Values from experiment

- C2H7N7 (Pnma, 64 atoms per cell, single crystal, 273.15 K, single-crystal X-ray diffraction): cell volume (lab-measured) 671.7 Å³
- Np2N3 (Ia-3, 80 atoms per cell, 298 K, diffraction): cell volume (lab-measured) 1208 Å³
- Fe (Fm-3m, 4 atoms per cell, diffraction): cell volume (lab-measured) 47.54 Å³
- KSbF4 (Pmmn, 48 atoms per cell, diffraction): cell volume (lab-measured) 854 Å³